Calculated properties

At the MACE-MPA-0 (machine-learned potential) level, hcp Zn (at 5 GPa) (remark: doubtful: it relaxed to a cell whose proportions differ from the given one's by over 8%) shows a volume of 13.9 A^3/atom. When Zn (P63/mmc) at ambient pressure is measured, the volume is 15.21 Å³/atom (diffraction).
According to PET-MAD-S 1.6 (machine-learned potential), CaAl2Si2-type BaMg<sub>2</sub>As<sub>2</sub> (space group P-3m1, No. 164) has a volume of 27.1 A^3/atom.
At the PBE level, AgS<sub>4</sub> (space group C2, No. 5) shows a volume of 29.4 A^3/atom.
According to rigid-ion Morse (force field), MgZn3O4 (space group Pm-3m) has a volume of 9.2 A^3/atom.
According to r2SCAN, CaAl3Ge (space group I4mm) has a volume of 20.5 A^3/atom.
According to PBE, Na<sub>4</sub>LiF<sub>5</sub> (space group I4/mmm, No. 139) (-1% biaxial strain in the (001) plane) has a volume of 12.0 A^3/atom.
At the bond-order (force field) level, GaAs (at 4 GPa) shows a volume of 21.6 A^3/atom. Experimentally, GaAs (F-43m) at ambient pressure has a volume of 22.59 Å³/atom (diffraction).
At the r2SCAN level, TaTiMo (space group P3m1) shows a volume of 16.7 A^3/atom.
At the r2SCAN level, CsCoCrCl<sub>6</sub> (space group F-43m, No. 216) shows a volume of 25.4 A^3/atom.
According to vdW-DF-cx, LiHF<sub>2</sub> (space group R-3m, No. 166) has a volume of 8.7 A^3/atom.
At the r²SCAN+rVV10 level, Rh<sub>2</sub>SnTe<sub>2</sub> (space group P6<sub>3</sub>/mmc, No. 194) shows a volume of 22.0 A^3/atom.
According to PBEsol, MgAgSn (space group F-43m) has a volume of 22.3 A^3/atom.